Calculated properties

Formula & Space group & Case & Functional & Remark & ω$_{max}$(Γ) [cm-1] & measured \\
\hline
monoclinic CdZnTe$_{2}$ & Cm & - & r2SCAN+rVV10 & without LO-TO splitting & 180 & - \\
rhombohedral Al$_{4}$C$_{3}$ & R-3m & -1% uniaxial strain parallel to [1-100] & DFT (r2SCAN) & without LO-TO splitting & 886 & Al4C3 (R-3m): highest zone-centre phonon 864 cm⁻¹ (the highest of six Raman-active modes, at room temperature, by Raman spectroscopy, on a powder) \\
orthorhombic Mn$_{5}$Fe & Cmmm & - & DFT (r2SCAN) & without LO-TO splitting & 273 & - \\
tetragonal Hf$_{4}$Rh$_{3}$Zn & I4/mmm & - & DFT-PBEsol & without LO-TO splitting & 188 & - \\
orthorhombic HgZn$_{2}$Te$_{3}$ & C222$_{1}$ & - & DFT-PBEsol & without LO-TO splitting & 187 & - \\
ZnAl2O4 spinel & Fd-3m & -1.5% uniaxial strain along [110] & rigid-ion Morse (force field) & without LO-TO splitting & 967 & unstrained ZnAl2O4 (Fd-3m): highest zone-centre phonon 758 cm⁻¹ (single crystal, Raman) \\
orthorhombic Pd$_{6}$CuAl$_{2}$ & Fmmm & - & MACE-MPA-0 (machine-learned potential) & without LO-TO splitting & 273 & - \\
tetragonal Pt$_{12}$CuNi$_{2}$ & I4/m & - & EAM (force field) & without LO-TO splitting & 194 & - \\
ZnFeO(PO4) & Cc & - & r2SCAN+U & without LO-TO splitting & 1068 & - \\
orthorhombic HgZn$_{2}$S$_{3}$ & Fdd2 & - & DFT (r2SCAN) & without LO-TO splitting & 332 & - \\
AsF5 & P63/mmc & - & r2SCAN+rVV10 & without LO-TO splitting & 796 & - \\
orthorhombic Cs$_{2}$AgCl & Cmcm & - & PET-MAD-S 1.6 (machine-learned potential) & without LO-TO splitting & 140 & - \\